First-principles data

With r2SCAN meta-GGA, we obtain for NZP-type CaZr4(PO4)6 (remark: without LO-TO splitting) a highest phonon wavenumber at q = 0 (without LO–TO splitting) of 1236 cm-1.
With r2SCAN+rVV10, we obtain for chalcopyrite AgInSe2 [#122] (remark: without LO-TO splitting) a highest phonon wavenumber at q = 0 (without LO–TO splitting) of 212 cm-1. In experiments on it, the highest zone-centre phonon is 219 cm⁻¹ (single crystal, polarised far-infrared reflectivity at room temperature).
With HSE06+D3, we obtain for Si2H2Cl4 [P21/c] (at 2 GPa) (remark: without LO-TO splitting) a highest phonon wavenumber at q = 0 (without LO–TO splitting) of 2320 cm-1.
Calculations on trigonal In3AlAs2Sb2 [#156] with MACE-MPA-0 (machine-learned potential) (remark: without LO-TO splitting) yield a highest phonon wavenumber at q = 0 (without LO–TO splitting) of 301 cm-1.
With rev-vdW-DF2, we obtain for hexagonal InAg [#194] (remark: without LO-TO splitting) a highest phonon wavenumber at q = 0 (without LO–TO splitting) of 166 cm-1.
Calculations on tetragonal Ba5Bi2O2 [#123] with r2SCAN+rVV10 (remark: without LO-TO splitting) yield a highest phonon wavenumber at q = 0 (without LO–TO splitting) of 356 cm-1.
Calculations on tetragonal HfCuSi2 [#129] ((001) plane strained biaxially by +2.4%) with PET-OMat-S (machine-learned potential) (remark: without LO-TO splitting) yield a highest phonon wavenumber at q = 0 (without LO–TO splitting) of 328 cm-1.
With r2SCAN meta-GGA, we obtain for monoclinic NaLa2RuO6 [#14] (remark: without LO-TO splitting) a highest phonon wavenumber at q = 0 (without LO–TO splitting) of 675 cm-1.